We ran a learned potential, harmonic, on a structure that the potential relaxed and DFT didn't on Ti4WC5 (R-3m) (element: W) and found that its MLIP ratio of the top to the bottom of the first phonon gap (1 if gapless) is 1.23, its MLIP zero-point energy E_ZPE is 82.1 meV per atom, its vibrational entropy at 298 K from a machine-learning potential is 140 J/(mol K), its MLIP-predicted mean tungsten phonon frequency is 136 1/cm and its single-axis rms vibrational amplitude of tungsten at 298 K with a machine learning interatomic potential is 0.052 Å.
When Li2SrCu2As2 (R-3m) is calculated with DFT-r2SCAN, the energy above the ground-state hull is 0.0 meV per atom, the energy of cohesion is 3.40 eV per atom, the DOS at the Fermi level is 0.11 per eV per atom, the band-structure Sommerfeld coefficient γ_band is 1.75 mJ/(mol K²) and the density ρ is 5.04 g/cc.
When ScZrTi2As2 (I4mm) is calculated with DFT-r2SCAN, the energy above the ground-state hull is 0.0 meV per atom, the energy of cohesion is 5.25 eV per atom, the DOS at the Fermi level is 0.38 per eV per atom, the band-structure Sommerfeld coefficient γ_band is 5.40 mJ/(mol K²) and the density ρ is 5.94 g/cc.
We ran PBEsol+DMFT on VRh8 (I4/mmm) and found that its electronic specific heat coefficient is 24.687 mJ/(mol K²).
We ran r2SCAN+rVV10 on Sr6As3F (Cmc21) and found that its energy above the ground-state hull is 113 meV per atom, its energy of cohesion is 3.74 eV per atom, its DOS at the Fermi level is 0.36 per eV per atom, its band-structure Sommerfeld coefficient γ_band is 8.5 mJ/(mol K²) and its density ρ is 3.88 g/cc.
When ZrRhCuAl (F-43m) is calculated with DFT-r2SCAN, the energy above the ground-state hull is 61 meV per atom, the energy of cohesion is 5.32 eV per atom, the DOS at the Fermi level is 0.64 per eV per atom, the band-structure Sommerfeld coefficient γ_band is 6.00 mJ/(mol K²) and the density ρ is 7.66 g/cc.
When YVO4 (I41/amd) is calculated with DFT-PBEsol, the average linear CTE at 300 K is 3.815 ppm/K, the overall Grueneisen parameter (T = 300 K) is 0.664, the C_p at 300 K is 111.78 J/(mol K) and the entropy at 298.15 K is 115.50 J/(mol K). Experimentally, it has a linear thermal expansion coefficient of 7.3 10⁻⁶/K and a heat capacity of 115 J/(mol K) (zircon, 298 K).
We ran r2SCAN, harmonic on Ge (P43212) and found that its upper-to-lower edge frequency ratio of the lowest phonon band gap (r2SCAN, 1 if no gap) is 1, its E_ZPE (r2SCAN) is 32.6 meV per atom and its r²SCAN-calculated S_vib at 298 K is 33.0 J/(mol K). Measurements on Ge (Fd-3m) find a standard entropy of 31.09 J/(mol K) (298.15 K, evaluated compilation).
We ran PBEsol, harmonic, at constant volume on Tb5YN4 (P-3m1) (element: Y) and found that its harmonic C_v(298 K) from PBEsol is 218 J/(mol K).
When La7Ni3 (P63mc) is calculated with DFT-r2SCAN, the superconducting pairing gap is 0.97 meV, the relative spread of the superconducting gap is 15 %, the λ_L is 160 nm, the coherence length is 19 nm, the phonon-enhanced Sommerfeld coefficient is 46 mJ/(K² mol of formula units) and the N(E_F) for both spins is 0.90 per eV per atom. When it is measured, the Sommerfeld coefficient is 44 mJ/(mol K²).
We ran PBEsol+DMFT on PtNi3S6 (R-3) (R-3 order with 50% unlike pairs) and found that its electronic specific heat coefficient is 17.30 mJ/(mol K²).
When Sr3Ru2O7 (I4/mmm) (+2% biaxial strain in the (110) plane, other dimensions held) is calculated with PBEsol+DMFT, the electronic specific heat coefficient is 63.64 mJ/(mol K²). Experiment gives unstrained Sr3Ru2O7 (Ccce) a Sommerfeld coefficient of 220 mJ/(mol K²) (specific heat).
When GaAl2VO6 (R3) is calculated with r2SCAN+U, the isochoric molar heat capacity at 50 K is 8 J/(mol K), the isochoric molar heat capacity at 100 K is 43 J/(mol K), the isochoric molar heat capacity at 200 K is 123 J/(mol K), the isochoric molar heat capacity at 298 K is 173 J/(mol K), the isochoric molar heat capacity at 600 K is 225 J/(mol K) and the isochoric molar heat capacity at 1000 K is 240 J/(mol K).
We ran DFT-r2SCAN on V2CAs (P63/mmc) and found that its isochoric molar heat capacity at 50 K is 7.6 J/(mol K), its isochoric molar heat capacity at 100 K is 34.0 J/(mol K), its isochoric molar heat capacity at 200 K is 65.6 J/(mol K), its isochoric molar heat capacity at 298 K is 80.0 J/(mol K), its isochoric molar heat capacity at 600 K is 93.6 J/(mol K) and its isochoric molar heat capacity at 1000 K is 97.6 J/(mol K).
When SrRh3Cu2 (P6/mmm) is calculated with DFT-r2SCAN, the energy above the ground-state hull is 31 meV per atom, the energy of cohesion is 4.43 eV per atom, the DOS at the Fermi level is 0.58 per eV per atom, the band-structure Sommerfeld coefficient γ_band is 8.22 mJ/(mol K²) and the density ρ is 8.70 g/cc.
We ran DFT-r2SCAN on Na3CeNp2N6 (C2/m) and found that its energy of cohesion is 4.84 eV per atom, its DOS at the Fermi level is 0.09 per eV per atom, its band-structure Sommerfeld coefficient γ_band is 2.4 mJ/(mol K²), its density ρ is 7.07 g/cc and its formation enthalpy with spin-orbit coupling is -1.150 eV per atom.